{"compound": "tetragonal La3 N3 Ni2(110)", "space_group": "I4/mmm, #139", "system": "spin polarisation off", "method": "r²SCAN", "work function [eV]": 2.45}
{"compound": "monoclinic B1 N2 Na3", "space_group": "P2₁/c, #14", "method": "r²SCAN", "average volume per atom [Å^3/atom]": 13.6, "lab value": "volume = 13.87 Å³/atom (diffraction)"}
{"compound": "CuSO4·5H2O", "space_group": "P-1", "method": "PBE", "average volume per atom [Å^3/atom]": 9.2, "lab value": "volume = 8.55 Å³/atom (295 K, diffraction)"}
{"compound": "SmTlS2", "space_group": "R-3m", "system": "(11-20) surface, 4.1 Å film", "method": "HSE12", "net magnetic moment μ [μB per atom]": 1.25}
{"compound": "monoclinic Ag2 Ca3 Sr4", "space_group": "C2/m, #12", "method": "r²SCAN", "mean Bader charge on strontium atoms [e]": 0.86, "mean Bader charge on calcium atoms [e]": 0.43, "mean Bader charge on silver atoms [e]": -2.38}
{"compound": "hexagonal Al3 Ir2 Sc1", "space_group": "P6/mmm, #191", "method": "r²SCAN", "density ρ [g/cm3]": 8.710, "mean nearest-neighbour (NN) spacing [Å]": 2.618, "unit cell dimension a [Å]": 5.264, "unit-cell parameter c [Å]": 4.054, "mean distance between the scandium site and the 18 closest atoms [Å]": 3.228}
{"compound": "trigonal Al2 Ni3 Pd1 Ta2", "space_group": "P3m1, #156", "method": "PET-OMat-S (machine-learned potential)", "enthalpy of formation [eV per atom]": -0.47}
{"compound": "rhombohedral Pt9 Sr2 Y1", "space_group": "R3̄m, #166", "method": "r²SCAN", "enthalpy of formation [eV per atom]": -0.82}
{"compound": "rhombohedral Br1 Ca1 N1 Sr1", "space_group": "R3̄m, #166", "method": "PBEsol", "wavenumber of the lowest-lying optical phonon at the Brillouin zone centre (negative if imaginary) [cm^-1]": 51.45, "mean clamped-ion dielectric constant": 5.147, "long-wavelength refractive index n∞ averaged over polarisation directions": 2.269, "birefringence (ne − no)": -0.045}
{"compound": "1L-ZrSe₂/1L-ZrS₂", "method": "r2SCAN+rVV10 with HSE06 band edges", "remark": "this method failed a lab check: barrier for holes", "VBO (ZrS₂ relative to ZrSe₂) [eV]": -0.988}
{"compound": "C12H16INO2S", "space_group": "P21", "method": "r2SCAN+rVV10 shifted to the HSE06 gap", "absorption threshold for vertical transitions at α = 1 μm⁻¹ [eV]": 4.84, "calculated offset of the absorption onset above the band gap [eV]": 0.02, "absorption threshold for vertical transitions at α = 10 μm⁻¹ [eV]": 4.94, "direct optical absorption coefficient α at λ = 589 nm [per μm]": 0.00, "limiting efficiency of a 0.5-micrometre-thick solar cell based on the direct absorption spectrum [%]": 0.0}
{"compound": "triclinic F1 N36 Sc30 Ti6", "space_group": "P1, #1", "system": "spin polarisation off", "method": "r²SCAN", "enthalpy of formation [eV per atom]": -2.11}
{"compound": "TiRu–InGaAs₂(001) interface", "method": "r2SCAN with HSE06 band edges", "remark": "this method failed its lab check", "Schottky barrier height for electrons [eV]": -0.23, "Schottky barrier height for holes [eV]": 0.75}
{"compound": "Yb2OsB6", "space_group": "Pbam", "method": "r²SCAN", "average volume per atom [Å^3/atom]": 10.4}
{"compound": "magnesite (magnesium carbonate)", "space_group": "R3̄c, #167", "method": "HSE06", "calculated Eg^dir [eV]": 7.69}
{"compound": "Cs3TaS4", "space_group": "Pnma", "method": "r2SCAN and r2SCAN+rVV10", "static dielectric constant": 7.1}
{"compound": "orthorhombic Al2 F2 Ge1 O4", "space_group": "Pnma, #62", "system": "V_Al, at the chemical potential limit most favorable to the defect", "method": "r2SCAN with HSE06 band edges", "E_form at the VBM (q = +1) [eV]": 7.53, "E_form at the VBM (q = -2) [eV]": 11.75, "E_form at the VBM (q = -3) [eV]": 15.69}
{"compound": "CuPF6", "space_group": "Fm-3m", "method": "HSE06", "optical permittivity ε_opt": 1.91, "refractive index n": 1.38, "birefringence magnitude": 0.000, "reflectance R (hν < Eg)": 0.026, "electronic polarisability [Å³ per formula unit]": 6.25}
{"compound": "trigonal C2 Hf1 Ta3", "space_group": "P3̄m1, #164", "method": "G0W0@r2SCAN", "G0W0 electron lifetime at 2 eV [fs]": 10.1, "G0W0 electron inelastic mean free path at 2 eV [nm]": 5.0, "G0W0 electron inelastic mean free path at 5 eV [nm]": 0.7, "hot-hole lifetime at 2 eV (G0W0) [fs]": 3.9, "hot-hole inelastic mean free path λh at 2 eV from one-shot GW [nm]": 1.1}
{"compound": "C₄₉-TiSi₂–Si(111) interface, with interfacial Be", "method": "r²SCAN", "interfacial energy σ [J/m^2]": 1.42}
{"compound": "Ti8CoNi3", "space_group": "P4/mmm", "method": "r²SCAN", "stiffness coefficient c11 [GPa]": 255, "stiffness coefficient c12 [GPa]": 86.7, "stiffness coefficient c13 [GPa]": 116, "stiffness coefficient c33 [GPa]": 199, "stiffness coefficient c44 [GPa]": 79.3, "stiffness coefficient c66 [GPa]": 62.6}
{"compound": "Be2TeSe", "space_group": "P-4m2", "method": "the RPA on formation and cohesion (on r2SCAN's orbitals)", "RPA cohesive energy [eV per atom]": 3.50, "random-phase-approximation (RPA) formation energy [eV per atom]": -0.76}
{"compound": "monoclinic Cs1 I6 Na3 Tl2", "space_group": "C2/m, #12", "method": "r2SCAN+rVV10", "electron occupation of the 5p subshell per cesium atom": 6.0, "mean energy of the filled cesium 5p states measured from the valence band edge [eV]": -7.60, "electron occupation of the 6s subshell per thallium atom": 2.0, "mean energy of the filled thallium 6s states measured from the valence band edge [eV]": -4.07, "electron occupation of the 6p subshell per thallium atom": 0.9, "electron occupation of the 5p subshell per iodine atom": 5.6}
{"compound": "C18H15NO3", "space_group": "P-1", "method": "r2SCAN+rVV10", "enthalpy of formation [eV per atom]": -0.17}